{"compound": "Ti4WRu3", "space_group": "#139", "method": "SevenNet-l3i5 (machine-learned potential)", "remark": "without LO-TO splitting", "top optical phonon [cm-1]": 314}
{"compound": "Sr4Sb2O", "space_group": "#107", "system": "ε_biax = +2.4% in the (001) plane, all other strains zero", "method": "GGA-PBEsol", "remark": "without LO-TO splitting", "top optical phonon [cm-1]": 253}
{"compound": "MgBiSbF12", "space_group": "P1", "system": "+3% biaxial strain in the (001) plane", "method": "rVV10", "remark": "without LO-TO splitting", "top optical phonon [cm-1]": 634}
{"compound": "Ba2GeN2", "space_group": "#64", "method": "r²SCAN", "remark": "without LO-TO splitting", "top optical phonon [cm-1]": 640}
{"compound": "PbZnSe2", "space_group": "#31", "method": "r²SCAN", "remark": "without LO-TO splitting", "top optical phonon [cm-1]": 222}
{"compound": "monoclinic copper germanium sulfide", "space_group": "#9", "system": "(010) biaxial strain, ε = +1%", "method": "GGA-PBEsol", "remark": "without LO-TO splitting", "top optical phonon [cm-1]": 382}
{"compound": "Co5Al6", "space_group": "#71", "method": "GGA-PBEsol", "remark": "without LO-TO splitting", "top optical phonon [cm-1]": 405}
{"compound": "CaTiGe2O7", "space_group": "#5", "method": "r²SCAN", "remark": "without LO-TO splitting", "top optical phonon [cm-1]": 877}
{"compound": "FeAl5", "space_group": "#51", "method": "GGA-PBEsol", "remark": "without LO-TO splitting", "top optical phonon [cm-1]": 422}
{"compound": "BaSr2CaSb2O", "space_group": "#107", "method": "r2SCAN+rVV10", "remark": "without LO-TO splitting", "top optical phonon [cm-1]": 302}
{"compound": "BaI2·2H2O", "space_group": "#15", "method": "r²SCAN", "remark": "without LO-TO splitting", "top optical phonon [cm-1]": 3561}
{"compound": "Ag6SnTe4", "space_group": "#42", "method": "r2SCAN+rVV10", "remark": "without LO-TO splitting", "top optical phonon [cm-1]": 160}
{"compound": "InAu2AsTe4", "space_group": "#1", "method": "r²SCAN", "remark": "without LO-TO splitting", "top optical phonon [cm-1]": 194}
{"compound": "BaCaAuAg", "space_group": "#216", "method": "HISS", "remark": "without LO-TO splitting", "top optical phonon [cm-1]": 139}
{"compound": "ZnCdSe2", "space_group": "Pmc21", "method": "r²SCAN", "remark": "without LO-TO splitting", "top optical phonon [cm-1]": 213}
{"compound": "B7PAs2Sb4", "space_group": "#160", "method": "PET-OMAD-S (machine-learned potential)", "remark": "without LO-TO splitting", "top optical phonon [cm-1]": 747}
{"compound": "TiPtAg", "space_group": "#107", "system": "fixed TiNiAg cell", "method": "HSE06", "remark": "without LO-TO splitting", "top optical phonon [cm-1]": 284}
{"compound": "DyBi2O4Cl", "space_group": "#123", "method": "r²SCAN", "remark": "without LO-TO splitting", "top optical phonon [cm-1]": 552}
{"compound": "WN2 (tungsten dinitride)", "space_group": "#187", "system": "(10-10) biaxial strain, ε = -2.4%", "method": "r²SCAN", "remark": "without LO-TO splitting", "top optical phonon [cm-1]": 1202}
{"compound": "Pd6PTe2", "space_group": "I4mm", "method": "GGA-PBEsol", "remark": "without LO-TO splitting", "top optical phonon [cm-1]": 222}
{"compound": "MgBi2O6", "space_group": "P42/mnm", "system": "+2% uniaxial strain along [001]", "method": "r²SCAN", "remark": "without LO-TO splitting", "top optical phonon [cm-1]": 665}
{"compound": "NaAgC2", "space_group": "#123", "measured": "highest zone-centre phonon = 1965 cm⁻¹ (powder, Raman)", "method": "optB86b-vdW", "remark": "without LO-TO splitting", "top optical phonon [cm-1]": 1974}
{"compound": "RhVO4 (rhodium vanadate)", "space_group": "#63", "method": "r²SCAN", "remark": "without LO-TO splitting", "top optical phonon [cm-1]": 943}
{"compound": "Ag2MgZr2F14", "space_group": "#12", "method": "r²SCAN", "remark": "without LO-TO splitting", "top optical phonon [cm-1]": 633}